Formula, Space group, System, Functional, Remark, Result, experimental value
"crystalline Hf3MoN4/a-Al2O3 gate stack, interfacial oxygen 4.5 nm⁻²", -, -, r²SCAN with HSE06 band edges, a learned potential made the glass; doubtful, Schottky barrier height for holes 3.664 eV, -
BaO2Se2SrZn2, "P3m1, No. 156", small electron polaron, r²SCAN, no self-trapped carrier was found, E_trap 0.00 eV, -
MnO24P6Ti3, "R3, No. 146", -, r²SCAN+U, -, formation energy -2.52 eV per atom, -
B2Ni6P, "Immm, No. 71", -, r²SCAN, -, mean Bader atomic volume of nickel 9.7 Å3; mean Bader atomic volume of boron 6.7 Å3; mean Bader atomic volume of phosphorus 12.2 Å3, -
Hf2S3Se3Ti, "P1, No. 1", under an applied pressure of 1.5 GPa, PET-OMAD-S+D3(BJ) (machine-learned potential), without LO-TO splitting, highest-frequency Γ mode without LO–TO splitting 335 cm-1, -
AuTi2Zr, "P4_2/mmc, No. 131", -, r²SCAN, -, total magnetic moment per atom 0.00 μB/atom, -
RbNaPaBr6, P-31c, -, r²SCAN+rVV10, -, total magnetic moment per atom 0.11 μB/atom, -
Cl6KRhSr, "P-31c, No. 163", -, r²SCAN+rVV10 shifted to the HSE06 gap, -, "E_onset (direct absorption, α = 1/μm) 3.71 eV; calculated E_onset − Eg 0.04 eV; E_onset (direct absorption, α = 10/μm) 3.87 eV; linear absorption coefficient (direct transitions, 589 nm) 0.00 per μm; theoretical maximum power conversion efficiency of a 0.5 μm thick solar cell from direct absorption 0.5 %", -
AlGaN4Y2, "C2/m, No. 12", under uniaxial strain of +0.5% in the [010] direction, LDA, -, calculated direct band gap 1.614 eV, -
Al3Hf2Ta2 (21-30) surface, "P6/mmm, No. 191", -, r²SCAN, -, γ_surf 2.27 J/m2, -
YCoZn4, F-43m, -, rSCAN, doubtful: the gap is so narrow that the bands may be inverted, average electron effective mass 0.78 m0, -
Cu4Ga2Hf3, "C2/m, No. 12", -, r²SCAN, -, Cu–Cu nearest-neighbor distance 2.43 Å; Cu–Ga nearest-neighbor distance 2.43 Å; Hf–Cu nearest-neighbor distance 2.69 Å, -
MgTi2Zr3, "P4/mmm, No. 123", -, r²SCAN, -, zirconium 4d density of states at the Fermi energy per eV per zirconium atom 0.92; titanium 3d density of states at the Fermi energy per eV per titanium atom 1.01, -
Al7Ba2In, "P-4m2, No. 115", -, r²SCAN, -, Al–Al nearest-neighbor distance 2.68 Å; In–Al nearest-neighbor distance 2.79 Å; Ba–Al nearest-neighbor distance 3.54 Å, -
pyrochlore cadmium pyroantimonate, -, -, r²SCAN, -, calculated minimum direct band gap with spin-orbit coupling 1.40 eV, -
Ni5O12Te2, "C2, No. 5", -, r²SCAN+U, -, maximum local spin magnetic moment μ_spin within a sphere 1.69 μ_B, -
Ag3RbSe4Ti, "P-43m, No. 215", -, HSE, -, calculated Eg^dir 2.77 eV; calculated E_gap with SO coupling 2.12 eV, -
Ni2AgPb, I4/mmm, -, GGA-PBEsol, -, volume per atom 14.8 Å3/atom, -
AuK2Na3O4, "C2/m, No. 12", -, r²SCAN + spin-orbit coupling, -, SOC-induced valence-band spin splitting 0.00 meV; valence-band spin-splitting constant 0.00 eV Å; conduction-band spin splitting 0.00 meV; CB spin-splitting coefficient α 0.00 eV Å, -
C6H14F4N2O2Zr, P-1, -, r²SCAN + spin-orbit coupling, -, electronic band gap at the r2SCAN+SOC level 5.04 eV, -
wurtzite manganese monotelluride, -, "biaxial ε∥ = +2%, (10-10) plane", LDA, not the ground state, density of states N(E) averaged over approximately EF ± 0.2 eV 0.767 states/eV per atom; average Fermi velocity 1.292 10⁵ m/s; spin polarisation near the Fermi level -73.52 %; maximum atom-resolved spin moment 4.193 μ_B, "unstrained MnTe (hexagonal NiAs type, P63/mmc): ordered moment 4.8 μB (for Mn, neutron diffraction)"
Ca4TaNbP6, C2, -, r²SCAN, -, formation energy -1.00 eV per atom, -
elpasolite Cs2CuF6K, -, at 300 kelvin, r²SCAN, -, wavenumber below which vibrational modes carry 50% of the heat current 42 cm-1; wavenumber below which vibrational modes carry 90% of the heat current 103 cm-1, -
Ba2Cu3P4, Ibam, -, r²SCAN + spin-orbit coupling, "The undoped crystal's own electrons and holes change the coefficient by 10 μV/K or more up to 10²¹ per cm³ at 300 K, up to 10²¹ at 600 K and up to 10²¹ at 900 K, and the second set's often at heavier doping and lower temperature too. Those values, of which some even have their sign reversed, hang on the overlap, and on giving electrons and holes the same relaxation time. r2SCAN can close a real gap. HSE06 gives these bands no gap", intrinsic c-axis conductivity normalised by the relaxation time τ at 300 K 180 ×10¹⁸ per Ω m s; intrinsic c-axis conductivity normalised by the relaxation time τ at 600 K 170 ×10¹⁸ per Ω m s; intrinsic c-axis conductivity normalised by the relaxation time τ at 900 K 160 ×10¹⁸ per Ω m s, -
gamma-erbium pyrosilicate, -, -, r²SCAN, -, formation energy -3.54 eV per atom, -
Pd5ZnP, P4/mmm, -, r²SCAN, -, spin polarization P of the electric current (P < 0 for minority spin) 0.00 %; smallest principal plasma frequency 4.43 eV; maximum plasma frequency over all directions 5.20 eV; ρ × λ 15.5 10⁻¹⁶ Ω m²; ρ0λ along the optimal transport axis 12.1 10⁻¹⁶ Ω m²; worst-axis ρλ product 18.0 10⁻¹⁶ Ω m², -
Ru2Si2Yb, "I4/mmm, No. 139", -, r²SCAN, "doubtful: the average over energy may be far from the value at the Fermi level itself, and can even change the other way", density of states N(E) averaged over approximately EF ± 0.2 eV 2.221 states/eV per atom, -
Co2MgNi2Y, "Imm2, No. 44", -, r²SCAN, -, resistivity–mean free path product along the worst axis 23.7 ×10⁻¹⁶ Ω m²; charge-current spin polarization Pj 61 %, -
double perovskite Cl6Cs2InSb, -, -, rev-vdW-DF2, -, calculated Eg^dir 0.53 eV, -
PdSb3Zr2, "P-4m2, No. 115", "biaxial ε∥ = +1.5%, (001) plane", r²SCAN, without LO-TO splitting, highest-frequency Γ mode without LO–TO splitting 185 cm-1, -
amorphous Bi65Ta22W13 oxide, -, -, r²SCAN+rVV10, a learned potential made the glass; this method failed its lab check; its conductivities tend to be low, Allen–Feldman (AF) thermal conductivity at T = 300 K 0.512 W m-1 K-1; thermal diffusivity (300 K) 0.246 mm²/s, -
Al2MnRu, "P4/mmm, No. 123", -, r²SCAN, -, imaginary part of the interband dielectric function at 0.5 eV 16; imaginary part of the interband dielectric function at 0.75 eV 16; imaginary part of the interband dielectric function at 1 eV 17; imaginary part of the interband dielectric function at 1.25 eV 25; imaginary part of the interband dielectric function at 1.5 eV 29; imaginary part of the interband dielectric function at 2 eV 19, -